Simulation summary

r²SCAN predicts that monoclinic terbium calcium oxyborate in Cm (300 K) has a lattice thermal conductivity within one 100 nm grain (a) of 1.3 W/(m K) and a lattice thermal conductivity within one 100 nm grain (b) of 1.2 W/(m K).
r²SCAN gives the trigonal MnNi3Sn2(10-12) surface in P-3m1 a work function of 4.39 eV.
r²SCAN gives a (001)-oriented film of MoIrAl (~11 Å thick ({10-10} of the parent hexagonal lattice), outermost Al replaced by Cu) a density of states within about 0.2 eV of the Fermi level of 0.796 states/eV per atom.
r2SCAN+U predicts that Li2Fe(HPO4)(PO4) in P21 has a nearest neighbours (H–O) of 1.04 Å, a nearest neighbours (P–O) of 1.53 Å, a nearest neighbours (Li–O) of 1.93 Å and a nearest neighbours (Fe–O) of 1.96 Å.
r²SCAN predicts that orthorhombic Ba2Zn5Sn in Cmcm has a field gradient Vzz (Sn) of -9.88 ×10²¹ V/m² and a field gradient's asymmetry (Sn) of 0.27.
r²SCAN predicts that Ag3Zn7Al in P3m1 has a nearest neighbours (Zn–Zn) of 2.71 Å and a nearest neighbours (Ag–Al) of 2.72 Å.
r²SCAN gives orthorhombic Sc2Ti3Ni4CuSn4Sb in Imm2 a bulk modulus of 120 GPa.
PET-OMat-S (machine-learned potential) predicts that LiAgScAlS4 in I-4 (remark: without LO-TO splitting) has a top optical phonon of 411 cm⁻¹.
SOGGA11 gives 2H-silver aluminum oxide a volume of 11.2 Å³ per atom. When it is measured, the volume is 11.09 Å³/atom (diffraction).
r²SCAN predicts that cubic ZrCo2Zn in Fm-3m has a unscreened plasma energy of free electrons of 3.32 eV, a lowest plasmon of 15.37 eV, a sunlight absorbed by an opaque piece of 43 %, a daylight through a 10 nm film of 22 % and a mean interband ε2 from 800 to 2500 nm of 36.
r²SCAN predicts that the 51R-silicon carbide(10-11) surface in R3m (outermost layer SiC, subsurface SiC, SiC, SiC and Si9C9, from the bulk band edges) has a surface ionization energy of 5.98 eV. As measured, SiC (phase not stated) has a surface ionisation energy of 6.5 eV (approximate value).
r²SCAN predicts that (La₂O₃)₀.₃₂₅(HfO₂)₀.₃₇₁(ZrO₂)₀.₃₀₅ glass (remark: a learned potential made the glass) has a static dielectric constant of 23.767.
r2SCAN+SOC predicts that the (100) surface of Ca2Pd2Ag in Immm (4.5 Å film) (remark: doubtful) has a work function of 3.34 eV.
r2SCAN+rVV10 gives a-Si23.4Ca14.9O61.7 (remark: a learned potential made the glass; this method failed its lab check; its conductivities tend to be low) a Allen-Feldman thermal conductivity at 300 K of 0.849 W/(m K) and a thermal diffusivity at 300 K of 0.426 mm²/s.
r²SCAN predicts that orthorhombic Y6Zn5 in Immm has a hydrostatic bulk modulus of 56.0 GPa.
HSE06 predicts that Au4I3Cl in Cmm2 has a calculated band gap of 2.07 eV.